DFT results

Experimentally, BaMoO4 (I41/a) has a static permittivity of 8.6 (polycrystal, microwave dielectric measurement). r2SCAN predicts that tetragonal BaMoO4 has an average total dielectric constant (electronic + ionic) of 9.4, an average polar optical phonon (POP) energy of 40 meV and an average phonon energy of 42 meV. Experiment gives C (R-3m) a volume of 8.74 Å³/atom (diffraction). GFN1-xTB (tight binding) predicts that rhombohedral graphite (C) in R-3m, No. 166 has a mean atomic volume of 8.6 Å³/atom. TM gives La6As2SbBiP2 in C2/m, No. 12 (remark: doubtful: it includes the strain energy of another functional's geometry) a ΔH_mix relative to La6As2SbBi3 (C2/m) and La6As2SbP3 (C2/m) of 36.90 meV/atom. r2SCAN gives Ga2BP3 in P3m1, No. 156 (-0.75% biaxial strain in the (0001) plane) a lattice parameter along the a axis of 3.620 Å, a c-axis lattice parameter of 9.055 Å, a theoretical density of 3.930 g cm⁻³, an average nearest-neighbor distance ⟨d_NN⟩ of 2.155 Å, a shortest P–neighbor distance in the first coordination shell of 1.961 Å and a distance from P to its farthest first-shell neighbor of 2.347 Å. PBEsol predicts that Li5TlO4 in P2/m has a bulk modulus K of 90 GPa. r²SCAN+rVV10 gives bismuth gallium zirconium oxide (BiGaZrO5) in Pbam, No. 55 a mean atomic volume of 12.8 Å³/atom. HISS gives the (100) surface of Sr2MgSb2 in Cmc21 (9.5 Å film) a surface IP of 4.05 eV. r²SCAN+rVV10 with HSE06 band edges gives wurtzite-stannite Cu2MgSiSe4(110) grown on hexagonal ZnO(10-10) a VBM of Cu2MgSiSe4 relative to ZnO of 1.46 eV and a CBM of Cu2MgSiSe4 relative to ZnO of 1.06 eV. r²SCAN with HSE06 band edges gives the point defect Zn_Sr in strontium copper zinc oxide (Sr9Cu2Zn4O14) in C2/m, No. 12 (site 4i at 0.19 0 0.73, in the growth that favours it most) an E_form at the VBM (q = +2) of 1.10 eV, an E_form at the VBM (q = +1) of 0.28 eV, an E_form at the VBM (q = 0) of 1.19 eV, an E_form at the VBM (q = -1) of 4.67 eV and an E_form at the VBM (q = -2) of 8.20 eV. PBEsol predicts that barium lanthanum zirconium oxide (Ba2LaZrO6) in C2/m, No. 12 (-1.6% uniaxial strain along [010]) has a lowest zone-center optical phonon frequency (negative if imaginary) of 72.31 cm-1. r2SCAN predicts that Zr3CuO in Cmcm has a calculated bandgap of 0.00 eV. r2SCAN predicts that Ti3GeO in Cmcm has an average Bader volume per Ti atom of 11.3 Å³, an average Bader volume per Ge atom of 22.2 Å³ and an average Bader volume per O atom of 10.3 Å³.